Formula  Space group  System  Method  Remark  Result  lab value
CuAl2  #164  using the NiAl2 cell parameters  DFT-PBE  doubtful  average vF 9.360 10⁵ m/s  -
alpha-Ti  P63/mmc  at 3 GPa  DFT-PBEsol  doubtful  average vF 2.631 10⁵ m/s  -
hcp Cd  -  -  r2SCAN+D3(BJ)  -  average vF 14.50 10⁵ m/s  -
HfTiN2  P-6m2  on the lattice of HfZrN2  DFT (LDA)  doubtful  average vF 3.711 10⁵ m/s  -
CsAu2  #191  -  RPBE  doubtful  average vF 9.466 10⁵ m/s  -
cubic ReO3  #221  ε_biax = -1% in the (111) plane  DFT (LDA)  -  average vF 9.048 10⁵ m/s; ħω_p (directional average) 5.955 eV; in-plane Drude plasma frequency 5.929 eV; unscreened plasma frequency along c 6.005 eV; ρ0λ averaged over transport directions 12.74 10⁻¹⁶ Ω m²; in-plane ρλ product 12.78 10⁻¹⁶ Ω m²  ReO3 (Pm-3m): plasma energy = 5.5 eV (by Drude analysis of optical data, on a bulk sample); unstrained ReO3 (Pm-3m): plasma energy = 5.5 eV
SrSi  #63  -  DFT (r2SCAN)  doubtful  average vF 3.677 10⁵ m/s  -
rock-salt AgF  -  -  PBE+D3(BJ)  -  average vF 2.047 10⁵ m/s  -
RhAl3  #221  -  rev-vdW-DF2  doubtful  average vF 5.954 10⁵ m/s  -
WMoN2  #156  -  DFT (r2SCAN)  doubtful  average vF 3.313 10⁵ m/s  -
hcp La  P63/mmc  -  DFT-PBEsol  doubtful  average vF 3.359 10⁵ m/s  -
hexagonal NiTe  -  -  DFT-PBEsol  doubtful  average vF 5.313 10⁵ m/s  -
TiCoCu2  #99  -  DFT-PBE  -  average vF 2.801 10⁵ m/s  -
Os  #194  -  DFT-PBEsol  doubtful  average vF 8.015 10⁵ m/s  -
fcc Ca  Fm-3m  at 6 GPa  DFT (LDA)  -  average vF 2.482 10⁵ m/s  -